Calculated properties

Task: estimate the HSE12s result for PdPtSi4V6 in Pm, No. 6 (-3% uniaxial deformation along [010], cell otherwise fixed).
Answer: theoretical electronic band gap 0.00 eV

Task: estimate the HSE result for Eu2AlTiO6 in P21/c.
Answer: theoretical electronic band gap 0.13 eV

Task: estimate the HSE result for Cr2GaNa3O6 in C2/m, No. 12.
Answer: theoretical electronic band gap 5.27 eV

Task: estimate the HSE result for PdPt2Te6 in P-31m, No. 162.
Answer: theoretical electronic band gap 0.00 eV

Q: What does r²SCAN give for Pt4Si3Y2Zn in P-4m2, No. 115?
A: The theoretical electronic band gap is 0.00 eV.

Q: What does r²SCAN give for Ga9O2S13Tl3 in P-6, No. 174?
A: The theoretical electronic band gap is 2.51 eV.

Q: What does r²SCAN give for Ag7Ba2Zn in P-4m2, No. 115?
A: The theoretical electronic band gap is 0.00 eV.

Q: What does HSE give for GePt2Si2 in P2_1/m, No. 11?
A: The theoretical electronic band gap is 0.00 eV.

Q: What does r2SCAN+rVV10 give for Cs2HfI3Cl3 in Fmm2?
A: The theoretical electronic band gap is 2.75 eV.

Task: estimate the HSE result for DyFO4S in Pnma, No. 62 (remark: 4f levels left out).
Answer: theoretical electronic band gap 8.17 eV

Task: estimate the CAM-B3LYP result for C5H3ClN2O2 in P1, No. 1.
Answer: theoretical electronic band gap 6.63 eV

Task: estimate the mBEEF result for BiLaO4 in I4_1/a, No. 88.
Answer: theoretical electronic band gap 1.77 eV

Task: estimate the HSE result for F12GeS2 in Pnnm, No. 58.
Answer: theoretical electronic band gap 7.25 eV

Q: What does HSE give for ErNbSi in P4/nmm, No. 129?
A: The theoretical electronic band gap is 0.00 eV.

Q: What does r²SCAN give for BaY2F8 (BYF) in I-42m, No. 121?
A: The theoretical electronic band gap is 7.82 eV.

Q: What does r²SCAN give for Rh2Si4Y3 in C2/m, No. 12?
A: The theoretical electronic band gap is 0.00 eV.

Q: What does HSE give for Na4O7P2 in P2_12_12_1, No. 19?
A: The theoretical electronic band gap is 6.34 eV.

Q: What does HSE give for BaAl2O4 (barium monoaluminate) in Ama2, No. 40?
A: The theoretical electronic band gap is 5.57 eV.
In experiments on BaAl2O4 (P63), the optical gap is 6.5 eV (roughly, at 10 K, by ultraviolet excitation spectroscopy, on a powder).

Q: What does HSE give for CaNaO4V in Cmcm, No. 63?
A: The theoretical electronic band gap is 5.32 eV.

Task: estimate the optB86b-vdW result for AlSc3Si2 in Immm, No. 71.
Answer: theoretical electronic band gap 0.00 eV

Q: What does r²SCAN give for CuGaInTe4 in P222, No. 16?
A: The theoretical electronic band gap is 0.00 eV.

Q: What does r2SCAN+U give for Ca2FeNpO6 in P-1?
A: The theoretical electronic band gap is 1.11 eV.

Task: estimate the PBEsol+D3(BJ) result for GaSe (gallium(II) selenide) in F-43m, No. 216.
Answer: theoretical electronic band gap 0.00 eV
Experiment gives GaSe (phase not stated) a band gap of 2.0 eV.

Task: estimate the HSE result for CsSe2Th in P6_3/mmc, No. 194.
Answer: theoretical electronic band gap 0.00 eV

Task: estimate the r²SCAN result for BaZrIr in P4/nmm.
Answer: theoretical electronic band gap 0.00 eV

Task: estimate the HSE result for Ag2BiF8K in P-1, No. 2.
Answer: theoretical electronic band gap 2.70 eV

Q: What does HSE give for CdV2O6 (cadmium metavanadate) in Amm2, No. 38?
A: The theoretical electronic band gap is 3.43 eV.

Q: What does r²SCAN give for Nb2Ta in Cmcm, No. 63?
A: The theoretical electronic band gap is 0.00 eV.

Task: estimate the HSE result for ordered Al0.625Ga0.375N in C222, No. 21 (+0.75% uniaxial deformation along [100]).
Answer: theoretical electronic band gap 3.78 eV

Q: What does HSE give for CaF12Nb2 in C2, No. 5?
A: The theoretical electronic band gap is 7.66 eV.

Q: What does r2SCANh give for Ba2BiInS5 in Cmc2_1, No. 36 (r2SCAN+rVV10 optimized structure)?
A: The theoretical electronic band gap is 2.35 eV.
In the lab, Ba2BiInS5 (Cmc21) shows a band gap of 1.55 eV.

Q: What does HSE give for ZnAs2 (zinc diarsenide) in P2_1/c, No. 14?
A: The theoretical electronic band gap is 0.90 eV.
Measurements on ZnAs2 (P21/c) find a band gap of 0.92 eV.